Simulation summary

NiCr2V3(PO4)6 (P1, #1)
functional: r²SCAN+U
energy separation between the spin-up and spin-down valence band maxima: 0.02 eV
opposite-spin conduction band edge above the CBM: 0.30 eV

MgHfPt2Sb2 (I-42d, #122), hole transport
functional: HSE06+SOC
thermoelectric power at 300 K and a carrier density of 1e+18 cm⁻³: 214 μV K⁻¹
thermoelectric power at 300 K and a carrier density of 1e+19 cm⁻³: 128 μV K⁻¹
thermoelectric power at 300 K and a carrier density of 1e+20 cm⁻³: 66 μV K⁻¹

CsSmCdTe3 (Cmcm), (010) surface
functional: r²SCAN
E_surf: 0.2 J/m^2

Zn2Sn2As3P (C2, #5), (110) face, top layer a half layer of As, then Zn, from the bulk band edges
functional: HSE
surface electron affinity: 3.9 eV

β-ZnMoO4, (110) face, 7.2 Å thick film
functional: GGA-PBEsol
calculated electronic band gap: 2.4 eV
observed: ZnMoO4 (P2/c): optical gap 3.17 eV (at an unstated temperature, by optical absorption, on a powder of microcrystals)

YZrIr4 (F-43m, #216)
functional: r²SCAN
N(E_F) with SOC: 0.67 per eV per atom
cohesive energy per atom with spin-orbit coupling (SOC): 6.67 eV per atom

Sc3Cu4Si4 (Immm, #71)
functional: r²SCAN
elastic stiffness constant C44: 85.4 GPa
elastic stiffness constant C55: 82.4 GPa
elastic stiffness constant C66: 108 GPa

ZrN on AlP(001)
functional: r²SCAN with HSE06 band edges
remark: this method failed a lab check: a barrier's change between two contacts on one III–V crystal; this method failed a lab check: a barrier's change between two nitrides or other such compounds on Si or Ge
electron barrier height: 0.753 eV
hole barrier height: 1.50 eV

HfPbSe3Te (P3m1, #156)
functional: r²SCAN+D3(BJ)
lowest zone-center optical phonon frequency (negative if imaginary): 17.47 1/cm

RbCaMn2I8 (P-3)
functional: r²SCAN+U+rVV10
average Rb Bader charge: 0.89 e
average Ca Bader charge: 1.51 e
average Mn Bader charge: 1.16 e
average I Bader charge: -0.59 e

NbCdI4 (C2/m, #12), +0.75% shear deformation between [001] and [010]
functional: HLE17
DOS within ~0.2 eV of E_F: 0.923 states/eV per atom

Zn2SnGeO6 (R3, #146)
functional: GGA-PBEsol
harmonic mean of the directional hole effective masses: 2.662 mₑ